| Formula | Symmetry | System | Functional | Result | measured |
|---|---|---|---|---|---|
| LiSrN | P-6m2 | - | r²SCAN+rVV10 | volume per atom 14.2 Å^3/atom | - |
| tetragonal Ruddlesden–Popper Ca3Mn2O7 | - | - | PBEsol+DMFT at 600 K | magnetic-ion share of the DMFT DOS at the gap edge where that share is smaller (0 if gapless or if a wide band sets the gap) 59 %; mean persistent Mn moment (DMFT) 2.9 Bohr magnetons | - |
| MgHgS2 | P-4m2 | -2% uniaxial strain along [001] | DFT (PBEsol) | elastic stiffness c13 52.28 GPa; elastic stiffness c33 61.29 GPa; elastic stiffness c44 23.84 GPa; E_strained − E_unstrained 0.672 meV per atom; uniaxial normal stress (compression negative) -0.437 GPa; VRH Poisson's ratio 0.373 | - |
| ScAl2BC3 | P63/mmc | - | DFT (r2SCAN) | formation energy -0.27 eV per atom | - |
| cubic InP | F-43m | uniaxial [110] strain of +1.2% | DFT (PBEsol) | hole effective mass m_h* harmonically averaged over directions 0.106 m₀; G_VRH 32.26 GPa; Hill-averaged Young's modulus 83.12 GPa; E_strained − E_unstrained 0.912 meV per atom; uniaxial normal stress (compression negative) 0.986 GPa | unstrained InP (F-43m): hole mass 0.64 m_e (weighted average); unstrained InP (zincblende, F-43m): shear modulus 36.5 GPa (isotropic polycrystal average), Young's modulus 92 GPa (single crystal, 300 K, any direction within (111) plane, derived from measured elastic constants, ultrasound velocity) |
| Ta3Co7B2 | R-3m | - | DFT (PBE) | volume per atom 11.3 Å^3/atom | - |
| TiNb2 | I4/mmm | - | DFT (r2SCAN) | formation energy 0.06 eV per atom | - |
| antiperovskite Sc3InN | Pm-3m | - | DFT (r2SCAN) | frequency of the lowest Γ-point optical mode (negative values denote imaginary frequencies) 153.4 1/cm; total EPC strength λ 0.171; electron mean free path at 300 K 9.809 nm | - |
| LaCoGe | I41md | - | DFT (PBE) | computed bandgap energy 0.00 eV | - |
| antifluorite Rb2Te | Fm-3m | - | DFT (PBE) | bulk modulus 11 GPa | - |
| LaAcAg2As4 | Cm | - | DFT (PBEsol) | formation energy -0.82 eV per atom | - |
| Li3DySb2 | P-3m1 | - | PBEsol, harmonic | mean force constant of Sb (PBEsol) 95 N/m | - |
| CaMn2F6 | C2/m | - | DFT (r2SCAN) | maximum atomic magnetic moment μ_max 4.38 Bohr magnetons; magnetization 0.00 T; ferromagnetic stabilization energy relative to the lowest competing magnetic order -9 meV per magnetic atom | - |
| SrPo6Te2 | P4/nmm | - | DFT (r2SCAN) | volume per atom 37.2 Å^3/atom | - |
| TlBa2NbO6 | C2/m | - | hybrid DFT (HSE06) | computed E_g (direct) 3.76 eV | - |
| CaGeN | P4/nmm | wavelength: 550, thickness: 20 | r²SCAN+rVV10 | minimum plasma frequency over polarization directions 1.72 eV; width of the transparency window above the lowest plasmon 0.00 eV; reflectance at 550 nm 59 %; plasmonic quality factor −ε_1/ε_2 at 550 nm 0.00; L* 81; colour coordinate a* -3 | - |
| TiTaNb2 | P4mm | - | DFT (PBEsol) | frequency of the lowest Γ-point optical mode (negative values denote imaginary frequencies) 93.74 1/cm | - |
| CoCu | - | slab cut parallel to the (11-20) plane, ~7 Å thick | DFT (PBEsol) | computed bandgap energy 0.00 eV | - |
| Y2RuPtGa2 | Pmn21 | - | DFT (PBE) | bulk modulus 111 GPa | - |
| LiScCdP2 | P3m1 | - | r²SCAN+rVV10 | static relative permittivity 26.5 | - |
| FeAl3O6 | Pc | - | r²SCAN+U | maximum atomic magnetic moment μ_max 3.90 Bohr magnetons; magnetization 0.00 T; ferromagnetic stabilization energy relative to the lowest competing magnetic order -106.4 meV per magnetic atom | - |
| α-TeO2 | P41212 | - | r²SCAN+D4 | static relative permittivity 21.5 | static permittivity 23.4 (single crystal, 298 K) |
| RuPo2 | Pbcn | - | hybrid DFT (HSE06) | computed E_g (direct) 0.54 eV | - |
| KClF4 | I4/mcm | - | r²SCAN+rVV10 | D_calc 2.58 g/cc; energy relative to the most stable decomposition products -95 meV per atom; cohesive energy 2.56 eV per atom | - |
| YHf2SbO8 | P1 | - | DFT (PBEsol) | D_calc 8.02 g/cc | - |
| monoclinic NaSbS2 | C2/c | - | hybrid DFT (HSE06) | volume per atom 24.7 Å^3/atom | NaSbS2 (P-1): volume 23.95 Å³/atom (diffraction) |
| α-Ge | - | - | DFT (PBE) | volume per atom 24.0 Å^3/atom | volume 22.63 Å³/atom (298 K, diffraction) |
| β-CuI | P-3m1 | - | r²SCAN+rVV10 | hole effective mass in the heaviest direction 2.99 m₀; splitting between the top two valence bands at the VBM 0.00 eV; minimum interband spacing to the next-higher band over near-edge electron states 1.33 eV; closest approach in energy of the top valence band to the next lower band around the VBM 0.00 eV; average effective mass of the heavier carrier 2.24 m₀ | CuI (γ, F-43m): hole mass 1.4 m_e |
| Mo | Im-3m | 7.5 GPa | DFT (PBEsol) | electrical resistivity at 300 K 4.8 μΩ·cm | Mo (Im-3m) at ambient pressure: resistivity 5 μΩ cm (bulk) |
| Sr3Ga2P4 | Pnnm | - | hybrid DFT (HSE06) | volume per atom 25.1 Å^3/atom | - |
| ZnBeI4 | I-4 | temperature: 300, bands: hse06, carriers: holes, doping: 19 | AMSET (r²SCAN's bands fitted to HSE06's, with spin-orbit coupling) | polar optical phonon (POP) fraction of intrinsic hole scattering at 300 K 91 %; AMSET-predicted p-type electrical conductivity at a carrier density of 10¹⁹ cm⁻³ and T = 300 K 28 S/cm; thermoelectric power from AMSET for 10¹⁹ holes/cm³ at 300 K 310 uV/K | - |
| LuGeF7 | P21/c | - | DFT (r2SCAN) | high-frequency dielectric constant 2.23; lowest optical phonon frequency at Γ 75 1/cm; highest phonon frequency at Γ with the non-analytical term correction 692 1/cm | - |